DFT results

Within PBEsol+DMFT at 600 K with a fixed double counting, paramagnetic, Ba2 Ca1 Rh1 (#71) is found to have a gap in the paramagnetic DMFT spectral function of 0.0 eV, a mass renormalisation factor within DMFT of 1.00, a Sommerfeld parameter γ per f.u. in dynamical mean-field theory (DMFT) of 8.2 mJ/(mol K²), a largest DMFT instantaneous local moment m_inst along the spin quantisation axis of 0.82 μB and a largest long-lived local moment along one axis in paramagnetic DMFT of 0.02 μB.

Y2Fe4SnGe3 (Amm2) (double counting: fixed, bands: pbesol, kelvin: 600) was studied in PBEsol+DMFT at 600 K with a fixed double counting, paramagnetic, where its gap in the paramagnetic DMFT spectral function equals 0.0 eV, its mass renormalisation factor within DMFT equals 3.10, its Sommerfeld parameter γ per f.u. in dynamical mean-field theory (DMFT) equals 90.1 mJ/(mol K²), its largest long-lived local moment along one axis in paramagnetic DMFT equals 1.54 μB and its largest DMFT instantaneous local moment m_inst along the spin quantisation axis equals 2.23 μB.

Co1 Mo1 Ti4 (#38) (double counting: fixed, bands: pbesol, kelvin: 600) was studied in PBEsol+DMFT at 600 K with a fixed double counting, paramagnetic, where its gap in the paramagnetic DMFT spectral function equals 0.0 eV, its mass renormalisation factor within DMFT equals 1.22, its Sommerfeld parameter γ per f.u. in dynamical mean-field theory (DMFT) equals 16.8 mJ/(mol K²), its largest long-lived local moment along one axis in paramagnetic DMFT equals 0.21 μB and its largest DMFT instantaneous local moment m_inst along the spin quantisation axis equals 1.72 μB.

B3 Mo3 Ni1 (#63) was studied in r2SCAN+DMFT at 600 K with a fixed double counting, paramagnetic, where its gap in the paramagnetic DMFT spectral function equals 0.0 eV, its mass renormalisation factor within DMFT equals 1.12, its Sommerfeld parameter γ per f.u. in dynamical mean-field theory (DMFT) equals 6.2 mJ/(mol K²), its DMFT local moment μ_loc (instantaneous) equals 1.718 μB and its local magnetic moment at long times in dynamical mean-field theory equals 0.05 μB.

Ni1 Pt1 Si2 (#11) was studied in PBEsol+DMFT at 600 K with a fixed double counting, paramagnetic, where its gap in the paramagnetic DMFT spectral function equals 0.0 eV, its mass renormalisation factor within DMFT equals 1.10, its Sommerfeld parameter γ per f.u. in dynamical mean-field theory (DMFT) equals 3.8 mJ/(mol K²), its largest DMFT instantaneous local moment m_inst along the spin quantisation axis equals 0.98 μB and its largest long-lived local moment along one axis in paramagnetic DMFT equals 0.00 μB.

Within PBEsol+DMFT at 600 K with a fixed double counting, paramagnetic, C1 Mn2 Ti3 (#155) (double counting: fixed, bands: pbesol, kelvin: 600) is found to have a gap in the paramagnetic DMFT spectral function of 0.0 eV, a mass renormalisation factor within DMFT of 1.99, a Sommerfeld parameter γ per f.u. in dynamical mean-field theory (DMFT) of 31.5 mJ/(mol K²), a largest long-lived local moment along one axis in paramagnetic DMFT of 1.59 μB and a largest DMFT instantaneous local moment m_inst along the spin quantisation axis of 2.66 μB.

Within r2SCAN+DMFT at 600 K with a fixed double counting, paramagnetic, Al1 Fe5 Si4 (#123) is found to have a gap in the paramagnetic DMFT spectral function of 0.0 eV, a mass renormalisation factor within DMFT of 1.20, a Sommerfeld parameter γ per f.u. in dynamical mean-field theory (DMFT) of 4.3 mJ/(mol K²), a largest DMFT instantaneous local moment m_inst along the spin quantisation axis of 1.52 μB and a largest long-lived local moment along one axis in paramagnetic DMFT of 0.01 μB.

Within r2SCAN+DMFT at 600 K with a fixed double counting, paramagnetic, Fe3 Pd1 (#225) (double counting: fixed, bands: r2scan, kelvin: 600) is found to have a gap in the paramagnetic DMFT spectral function of 0.0 eV, a largest long-lived local moment along one axis in paramagnetic DMFT of 2.48 μB and a largest DMFT instantaneous local moment m_inst along the spin quantisation axis of 2.73 μB.

Ti2MnNiSi2 (P21/m) (j: 0.8, double counting: fixed, bands: pbesol, kelvin: 600) was studied in PBEsol+DMFT at 600 K with J = 0.8 eV and a fixed double counting, paramagnetic, where its gap in the paramagnetic DMFT spectral function equals 0.0 eV, its mass renormalisation factor within DMFT equals 2.68, its Sommerfeld parameter γ per f.u. in dynamical mean-field theory (DMFT) equals 36.3 mJ/(mol K²), its largest long-lived local moment along one axis in paramagnetic DMFT equals 1.66 μB and its largest DMFT instantaneous local moment m_inst along the spin quantisation axis equals 2.53 μB.

Within PBEsol+DMFT at 600 K with a fixed double counting, paramagnetic, Ga1 Ge1 Mn1 (#129) is found to have a gap in the paramagnetic DMFT spectral function of 0.0 eV, a largest DMFT instantaneous local moment m_inst along the spin quantisation axis of 3.00 μB and a largest long-lived local moment along one axis in paramagnetic DMFT of 2.55 μB.

Within PBEsol+DMFT at 600 K, paramagnetic, cubic PbVO3 (Pm-3m) (double counting: following, bands: pbesol, kelvin: 600) is found to have a gap in the paramagnetic DMFT spectral function of 0.0 eV, a mass renormalisation factor within DMFT of 1.68, a Sommerfeld parameter γ per f.u. in dynamical mean-field theory (DMFT) of 8.3 mJ/(mol K²), a largest long-lived local moment along one axis in paramagnetic DMFT of 0.43 μB and a largest DMFT instantaneous local moment m_inst along the spin quantisation axis of 1.59 μB.

Within r2SCAN+DMFT at 600 K with a fixed double counting, paramagnetic, Ca2CoGa4Ge2 (I4/mmm) is found to have a gap in the paramagnetic DMFT spectral function of 0.0 eV, a mass renormalisation factor within DMFT of 1.05, a Sommerfeld parameter γ per f.u. in dynamical mean-field theory (DMFT) of 6.2 mJ/(mol K²), a largest DMFT instantaneous local moment m_inst along the spin quantisation axis of 1.34 μB and a largest long-lived local moment along one axis in paramagnetic DMFT of 0.00 μB.

ZrTi2Ni9 (R-3m) was studied in PBEsol+DMFT at 600 K with a fixed double counting, paramagnetic, where its gap in the paramagnetic DMFT spectral function equals 0.0 eV, its mass renormalisation factor within DMFT equals 1.29, its Sommerfeld parameter γ per f.u. in dynamical mean-field theory (DMFT) equals 11.4 mJ/(mol K²), its largest DMFT instantaneous local moment m_inst along the spin quantisation axis equals 1.61 μB and its largest long-lived local moment along one axis in paramagnetic DMFT equals 0.00 μB.

Within r2SCAN+DMFT at 600 K with a fixed double counting, paramagnetic, As2 Fe4 Lu1 (#136) (double counting: fixed, bands: r2scan, kelvin: 600) is found to have a gap in the paramagnetic DMFT spectral function of 0.0 eV, a largest long-lived local moment along one axis in paramagnetic DMFT of 1.08 μB and a largest DMFT instantaneous local moment m_inst along the spin quantisation axis of 2.08 μB.

Within PBEsol+DMFT at 600 K with a fixed double counting, paramagnetic, Al4 Co1 Fe3 (#123) (double counting: fixed, bands: pbesol, kelvin: 600) is found to have a gap in the paramagnetic DMFT spectral function of 0.0 eV, a mass renormalisation factor within DMFT of 3.41, a Sommerfeld parameter γ per f.u. in dynamical mean-field theory (DMFT) of 83.9 mJ/(mol K²), a largest long-lived local moment along one axis in paramagnetic DMFT of 1.30 μB and a largest DMFT instantaneous local moment m_inst along the spin quantisation axis of 2.00 μB.

Within r2SCAN+DMFT at 600 K with a fixed double counting, paramagnetic, Cu2Sb-type MnAlGe (P4/nmm) (double counting: fixed, bands: r2scan, kelvin: 600) is found to have a gap in the paramagnetic DMFT spectral function of 0.0 eV, a local magnetic moment at long times in dynamical mean-field theory of 1.97 μB and a DMFT local moment μ_loc (instantaneous) of 2.6 μB. In experiments on MnAlGe (P4/nmm), the band gap is 0 eV (metallic, no gap).